Simulation summary

In experiments on unstrained Cu2CdSnS4 (tetragonal, I-42m), the band gap is 1.38 eV. At the r2SCAN+D3(BJ) level, černýite (CCdTS) (ε_[100] = -0.5%, uniaxial) shows a calculated band gap of 0.36 eV.
At the HSE06 level, CaAu8Al2 intermetallic (C2/m) shows a calculated band gap of 0.00 eV.
According to GW (G0W0 from HSE06), rhombohedral Ba2BiSbO6 (+1% biaxial (0001) strain at constant perpendicular cell length) has a calculated band gap of 3.31 eV.
In experiments on SrCuSeF (P4/nmm), the band gap is 2.8 eV (film, UV-vis-NIR optical transmission). At the SOGGA level, the (100) surface of SrCuSeF (P4/nmm) (8.0 Å film) shows a calculated band gap of 1.17 eV.
According to HSE06, Hf2ON2 (P21/m) has a calculated band gap of 2.28 eV.
At the PBEsol0 level, PbSn3Te2Se2 (Cmmm) shows a calculated band gap of 0.89 eV.
According to HSE06, calcium manganese tin oxide (CaMn2SnO6) (R3) has a calculated band gap of 1.64 eV.
In experiments on unstrained Ba2ScSbO6 (Fm-3m), the band gap is 4.2 eV (powder, diffuse reflectance). According to N12, Ba2ScSbO6 (Fm-3m) (+1.5% biaxial strain in the (001) plane) has a calculated band gap of 3.36 eV.
At the HSE06 level, SiTeS (P21/c) shows a calculated band gap of 2.70 eV.
According to r2SCAN, Cu2SiSe3 (Cmc21) has a calculated band gap of 0.91 eV.
At the DD-r2SCANH level, carbon dioxide (P42/mnm) shows a calculated band gap of 11.95 eV.
As measured, unstrained Mg2Si (cubic, Fm-3m) has a band gap of 0.77 eV. According to PBEsol, cubic magnesium silicide (biaxially strained by +3% in the (110) plane) has a calculated band gap of 0.00 eV.
According to PBEsol+D3(BJ), CeAuSbBi (Pmm2) has a calculated band gap of 0.00 eV.
According to TPSS, CaHfSiGeO7 (P1) has a calculated band gap of 4.77 eV.
According to GW (G0W0 from r2SCAN), Ca2YSbO6 (R-3) has a calculated band gap of 6.52 eV.
At the HSE06 level, SrCaZnSbAs (Cmc21) shows a calculated band gap of 0.70 eV.
At the mBEEF level, silver indium bismuth iodide (Ag2InBiI6) (R3) shows a calculated band gap of 1.66 eV.
According to HSE06, zinc mercury selenide (Zn3Hg2Se5) (R3m) has a calculated band gap of 0.70 eV.
At the HSE06 level, Ti2Zn3Ga intermetallic (Pmm2) shows a calculated band gap of 0.00 eV.
According to HSE06, TlSr2FeO5 (Cmc21) has a calculated band gap of 2.70 eV.
In the lab, MgO (magnesia, Fm-3m) shows a band gap of 7.8 eV. According to GW (G0W0 from r2SCAN), magnesia (P42/mnm) has a calculated band gap of 6.01 eV.
At the LDA level, nitratine (NaNO3) (R-3c) shows a calculated band gap of 2.97 eV.
At the HSE06 level, Li2CuVSe2S2 (Pmn21) shows a calculated band gap of 1.66 eV.
At the LC-ωPBE level, potassium lead iridium hydride (KPbIrH6) (F-43m) shows a calculated band gap of 7.80 eV.
At the r2SCAN level, HfAu3 intermetallic (I4/mmm) shows a calculated band gap of 0.00 eV.
According to HSE06, Sb2OF8 (C2/m) has a calculated band gap of 4.30 eV.
According to HSE06, barium niobium sulfide (Ba3Nb2S7) (I4/mmm) has a calculated band gap of 0.00 eV.
At the MVS level, Ca5B3O9F (Cm) shows a calculated band gap of 5.22 eV.
At the r2SCAN level, NiHf3S6 (P31m) shows a calculated band gap of 0.64 eV.
At the HSE06 level, MnSO4 (P-1) shows a calculated band gap of 4.40 eV.
At the WC level, lutetium scandium sulfide (Lu2ScS4) (Cm) shows a calculated band gap of 0.00 eV.
According to HISS, CaCo2As2 (I4/mmm) has a calculated band gap of 0.00 eV.